r²SCAN predicts that amorphous WZr alloy (atomic ratio W:Zr = 71:29) (remark: a learned potential made the glass) has a density (d) of 14.239 g/cc, a mean coordination number (MCN) of 12.71, an average bond length of 2.984 Å and a formation energy E_f of 0.305 eV/atom. a Pourbaix diagram (r2SCAN, with tabulated energies of ions and oxides) predicts that SrZn2As2 (P-3m1) (pH: 7) has a ΔG_pbx (pH 7, 1.23 V) of 4.23 eV/atom, a fraction of non-O, non-H atoms dissolved or released as gas at pH 7 and 1.23 V of 33 % and a PBR based on oxygen-containing solid products (pH 7, 1.23 V) of 1.9. r2SCAN+rVV10 with HSE06 band edges predicts that K2S (110) [Fm-3m]/Cu2ZnSnS4 (100) [I-4] has a VBM of K2S relative to Cu2ZnSnS4 of -0.265 eV and a CBM of K2S relative to Cu2ZnSnS4 of 1.76 eV. r2SCAN+rVV10 predicts that monolayer SnO on Nb2CS2 has an unrelaxed work of adhesion of 0.260 J/m2, an equilibrium interlayer distance d_eq of 3.45 Å, a contact work function of 5.82 eV and a vacuum level change (sheet-covered minus bare surface) of -0.592 eV.